When fluorite-type BaBr₂ (Fm3̄m) is calculated with r2SCAN+D3(BJ), the volume is 38 Å³ per atom. As measured, BaBr2 (Pnma) has a volume of 33.90 Å³/atom (diffraction).
When Bi2 O2 Se1 (I4/mmm) (-0.5% [100] uniaxial strain) is calculated with GAM, the volume is 20 Å³ per atom. Measurements on unstrained Bi2 O2 Se1 (I4/mmm) find a volume of 18.49 Å³/atom (diffraction).
We ran DFT-PBEsol on Mg2SeTe (I-42d) (-0.75% biaxial strain in the (100) plane) and found that its volume is 29 Å³ per atom.
We ran GFN1-xTB (tight binding) on Ge2 Si3 Sn5 (Imm2) and found that its volume is 28 Å³ per atom.
We ran r2SCAN+rVV10 on K2 Ni2 Se5 (C2/c) and found that its volume is 24 Å³ per atom.
When As4 Ba3 Ni3 (C2/m) is calculated with DFT-r2SCAN, the volume is 24 Å³ per atom.
We ran rSCAN on A15 Nb3Ga (Pm-3n) and found that its volume is 17 Å³ per atom. Experimentally, it has a volume of 17.21 Å³/atom (diffraction).
When Bi2 O5 Ru1 (P2₁/c) is calculated with r2SCAN+rVV10, the volume is 13 Å³ per atom.
When C4 Ge2 Si5 Ta1 (P3m1) is calculated with r2SCAN-L, the volume is 14 Å³ per atom.
When Be2 C3 Si2 (I4̄m2) is calculated with DFT-r2SCAN, the volume is 9 Å³ per atom.
We ran DFT-r2SCAN on O5 Pt1 Y2 (C2/m) and found that its volume is 13 Å³ per atom.
When Co5 Fe5 Ni1 Pt1 (Imm2) (+0.5% equibiaxial strain in (001)) is calculated with MACE-MPA-0 (machine-learned potential), the volume is 12 Å³ per atom.
When Al3 Cd1 Ru2 (P4/mmm) is calculated with OFR2, the volume is 15 Å³ per atom.
When Al2 Fe1 Mn3 (P4/mmm) is calculated with HSEsol, the volume is 14 Å³ per atom.
We ran r2SCAN+rVV10 on Mo3 Ni2 W3 (P4mm) and found that its volume is 14 Å³ per atom.
We ran r2SCAN+rVV10 on Mn1 Si1 Sr1 (P4/nmm) and found that its volume is 23 Å³ per atom.
When O7 Pb3 Ru1 (Cmmm) is calculated with DFT-r2SCAN, the volume is 14 Å³ per atom.
When Cd5HgS4Se2 (P3m1) is calculated with Stillinger-Weber (force field), the volume is 26 Å³ per atom.
We ran r2SCAN+rVV10 on a randomly mixed alloy of Mg₀.₇₅Zn₀.₂₅Te (P6₃mc) and found that its volume is 32 Å³ per atom.
When Ag1 F2 O2 P1 (C2/c) is calculated with DFT-r2SCAN, the volume is 16 Å³ per atom.
When C5N5S3Cl (P21/c) is calculated with r2SCAN+rVV10, the volume is 16 Å³ per atom. As measured, it has a volume of 16.60 Å³/atom (293 K, diffraction).
We ran DFT-PBEsol on NiAs-type ScTe (-2% [11̄00] uniaxial strain) and found that its volume is 24 Å³ per atom.
We ran HSE06+D3 on monoclinic NO₂ (under 4 GPa pressure) and found that its volume is 11 Å³ per atom. In experiments on NO2 (P21/c) at ambient pressure, the volume is 13.54 Å³/atom (228 K, diffraction).
When Rb1 Sb1 Sr1 (P4/nmm) is calculated with DFT-r2SCAN, the volume is 46 Å³ per atom.